Simulation summary

When TiK2TeO6 (R3, #146) is calculated with HSE06, the calculated band gap E_g is 4.13 eV. When Ba2SrSb2 (P-3m1) (at 300 K) is calculated with r2SCAN+rVV10, the frequency at which the normalised accumulated lattice thermal conductivity for 100 nm crystallites reaches 50% is 38 1/cm and the frequency at which the normalised accumulated lattice thermal conductivity for 100 nm crystallites reaches 90% is 102 1/cm. When cubic Al(100) on orthorhombic Cu3Sn(001) is calculated with r2SCAN+rVV10, the W_sep is 1.79 J/m², the shortest nearest-neighbour distance across the interface is 2.54 Å and the contact potential difference is -0.324 eV. We ran r²SCAN on Cs3BS3 (P2_1/c, #14) and found that its volume per atom is 35.5 A^3/atom. In the lab, Cs3BS3 (P21/c) shows a volume of 33.02 Å³/atom (diffraction). We ran r²SCAN on Cr6CN3 (R3, #146) and found that its Fermi-level DOS projected onto Cr 3d orbitals (per eV per Cr atom) is 0.62, its Fermi-level DOS projected onto C 2p orbitals (per eV per C atom) is 0.089 and its Fermi-level DOS projected onto N 2p orbitals (per eV per N atom) is 0.080. We ran PET-OMAD-S (machine-learned potential) on Mg2Ge (P-62m) and found that its energy per atom referenced to the Fm-3m structure is 46.84 meV atom⁻¹. We ran rev-vdW-DF2 on SnIn2 (P-3m1, #164) and found that its ΔH_f is 0.01 eV per atom. We ran r2SCAN+D3(BJ)-ATM+SOC on ZnAuAgMgCa (C222_1, #20) and found that its ΔH_f is -0.41 eV per atom. We ran r²SCAN on Cu2AgSiSe4 (I-42m, #121) and found that its V_zz at the Si nucleus is -0.25 ×10²¹ V/m², its asymmetry parameter η of the Si EFG tensor is 0.00, its V_zz at the Se nucleus is 22.2 ×10²¹ V/m² and its asymmetry parameter η of the Se EFG tensor is 0.01. When HfLi2K2Se4 (C2/m, #12) is calculated with r²SCAN, the distance to the convex hull is 0.0 meV atom⁻¹, the atomisation energy per atom is 3.90 eV per atom, the theoretical density is 4.47 g/cm3 and the formation energy per atom including spin-orbit coupling is -1.527 eV per atom. We ran r2SCAN+rVV10 on a neutral vacant P site (VP) in In2Sr3P4 (Pnnm, #58) (site 4g at 0.24 0.57 0, P-rich) and found that its unrelaxed formation energy E_f is 2.60 eV and its change in net magnetisation is 1 μ_B. When Sm2LaRb3Te6 (C2/m, #12) is calculated with r2SCAN+rVV10 shifted to the HSE06 gap (remark: 4f levels left out), the calculated offset of the absorption onset above the band gap is 0.69 eV, the direct absorption onset at α = 10 μm⁻¹ is 2.84 eV, the direct absorption coefficient at 589 nm is 0.00 per μm and the theoretical maximum power conversion efficiency of a 0.5 μm thick solar cell from direct absorption is 6.2 %. When LaZn11Ga (C2/m) is calculated with r²SCAN (remark: metallic, and in good metals electrons carry most of the heat), the ratio of bulk to shear moduli (K/G) is 1.60, the longitudinal sound velocity is 4.60 km/s, the transverse sound velocity is 2.69 km/s, the mean sound velocity v_m is 2.98 km/s, the Debye temperature (Θ_D) is 353 K and the lower limit of lattice thermal conductivity is 0.88 W/mK. When SnGe (P3m1, #156) (+1.5% biaxial strain in the (11-20) plane) is calculated with PBEsol, the E(ε) − E(0) is 4.339 meV atom⁻¹ and the mean in-plane normal stress in the tension-positive convention is 1.639 GPa. When n-type carriers in SnSrBa (Pnma, #62) is calculated with r2SCAN with spin–orbit coupling (remark: The undoped crystal's own electrons and holes change the coefficient by 10 μV/K or more up to 10¹⁹ per cm³ at 600 K and up to 10²⁰ at 900 K, and the second set's often at heavier doping and lower temperature too. Those values hang on the gap, and on giving electrons and holes the same relaxation time. r2SCAN usually makes a gap too narrow. HSE06 gives these bands a gap of 0.33 eV), the peak thermoelectric power factor per relaxation time at 300 K is 6.5 ×10¹⁰ W/(m K² s), the peak thermoelectric power factor per relaxation time at 600 K is 19 ×10¹⁰ W/(m K² s) and the peak thermoelectric power factor per relaxation time at 900 K is 33 ×10¹⁰ W/(m K² s). When Ruddlesden-Popper Ba2SnO4 (I4/mmm) (-0.8% biaxial strain in the (001) plane) is calculated with PBEsol, the calculated band gap E_g is 2.86 eV.